Computed values

## SnInAg (Ima2, no. 46)
HSE06 hybrid DFT results
theoretical band gap: 0.00 eV

## Sn2BaTe3 (P-1, no. 2)
HSE06 hybrid DFT results
theoretical band gap: 1.02 eV

## Ga3Ru2Ca(110) slab (Cmcm, no. 63), 18.1 Å thick film
HSE06 hybrid DFT results
theoretical band gap: 0.00 eV

## MgPo (F-43m, no. 216)
HSE06+D3 results
theoretical band gap: 2.03 eV

## kesterite ZnCu2GeS4 (I-4, no. 82)
r2SCAN meta-GGA results
theoretical band gap: 1.02 eV
lab value: band gap = 2.07 eV (300 K, optical transmission)

## CrS (C2/c, no. 15)
r2SCAN meta-GGA results
theoretical band gap: 0.19 eV

## Zn3Cd2MgTe6 (Pmm2, no. 25)
vdW-DF3-opt1 results
theoretical band gap: 0.95 eV

## Ti4GeC2Bi (P-6m2, no. 187)
PBEsol+DMFT results
theoretical band gap: 0.00 eV

## Sn3Ge3SiC (Pm, no. 6)
HSE06 hybrid DFT results
remark: doubtful: this method may have relaxed the cell to another structure than the given one
theoretical band gap: 0.00 eV

## AcFrF4 (P4/mmm, no. 123)
r2SCAN meta-GGA results
theoretical band gap: 6.21 eV

## CoMnTe (Cmcm)
HSE06 hybrid DFT results
theoretical band gap: 0.00 eV

## ErHo3Cs4Se8 (R-3m, no. 166)
r²SCAN+rVV10 results
remark: 4f levels left out
theoretical band gap: 2.09 eV